Simulation summary

HSE predicts that trigonal RbGaPaBr6 (rubidium gallium protactinium bromide) (P-31c) has a calculated direct band gap of 3.40 eV.

r²SCANh gives hexagonal molybdenum(IV) telluride a calculated direct band gap of 1.49 eV, a calculated fundamental gap including spin–orbit effects of 1.35 eV and a density of 7.27 g/cm³. In the lab, it shows a smallest direct gap of 1.06 eV (roughly, as the A exciton's energy, at an unstated temperature, by spectroscopic ellipsometry, on exfoliated multilayer flakes), a band gap of 1.0 eV (2H, bulk, indirect) and a density of 7.7 g/cm³.

HSE gives rhombohedral K3La3ZrS8 (potassium lanthanum zirconium sulfide) (R-3m) a calculated direct band gap of 2.97 eV and a calculated fundamental gap including spin–orbit effects of 2.93 eV.

HSE gives monoclinic RbNpN2 (rubidium neptunium nitride) (C2/m) a calculated direct band gap of 2.11 eV.

HSE predicts that monoclinic RuAsTe (P21/c) has a calculated direct band gap of 1.85 eV and a calculated fundamental gap including spin–orbit effects of 1.60 eV.

HSE predicts that Ca10(PO4)6Se (P-3) has a calculated direct band gap of 4.97 eV.

r²SCAN predicts that rhombohedral Cs3B12H12Cl (R-3m) has a calculated direct band gap of 5.64 eV.

r²SCAN+U+rVV10 predicts that monoclinic RbK2MnCl6 (rubidium potassium manganese chloride) (P21/c) has a calculated direct band gap of 0.78 eV.

HSE predicts that rhombohedral UOBr (R-3m) has a calculated direct band gap of 0.29 eV.

HSE gives monoclinic C12H14CoLiN10O2 (C2/c) a calculated direct band gap of 6.11 eV and a calculated fundamental gap including spin–orbit effects of 6.07 eV.

HSE predicts that orthorhombic K2ZnO3 (Cmc21) has a calculated direct band gap of 3.88 eV.

revTPSS predicts that rock-salt calcium monoselenide (Fm-3m) has a calculated direct band gap of 3.11 eV. In experiments on it, the smallest direct gap is 4.9 eV.